DFT results

At the HISS level, the (010) surface of NbVO5 (space group P21/m) (9.2 Å film) shows a calculated lowest direct bandgap of 3.917 eV. At the hybrid DFT (HSE06) level, HfAuAl (space group F-43m) shows a calculated lowest direct bandgap of 1.156 eV. At the BEEF-vdW level, zinc blende gallium mononitride (space group F-43m) (+1.2% shear, axes [110] and [001]) shows a calculated lowest direct bandgap of 1.535 eV. Experimentally, unstrained GaN (zincblende, F-43m) has a band gap of 3.3 eV (direct). At the HSE06+D3 level, SnBiSe3 (space group R-3) (-1.6% (0001) biaxial strain) shows a calculated lowest direct bandgap of 0.769 eV, an elastic strain energy of 4.015 meV per atom and a mean in-plane stress (negative in compression) of -1.355 GPa. At the hybrid DFT (HSE06) level, BaSb3 (space group P21/c) (-3.6% biaxial strain in the (001) plane) shows a calculated lowest direct bandgap of 1.000 eV, an elastic strain energy of 13.53 meV per atom and a mean in-plane stress (negative in compression) of -1.654 GPa. According to SCAN0, 2H β-gallium monoselenide has a calculated lowest direct bandgap of 2.793 eV. In experiments on it, the smallest direct gap is 1.97 eV (powder, diffuse reflectance). At the rev-vdW-DF2 level, HBr phase III (space group Cmc21) (+2.4% biaxial strain in the (001) plane) shows a calculated lowest direct bandgap of 4.486 eV. According to hybrid DFT (HSE06), HgSc4As4Se (space group R3m) (-3% uniaxial strain parallel to [11-20]) has a calculated lowest direct bandgap of 1.954 eV, an elastic strain energy of 2.740 meV per atom and a σ_uniaxial (tensile > 0) of -1.061 GPa.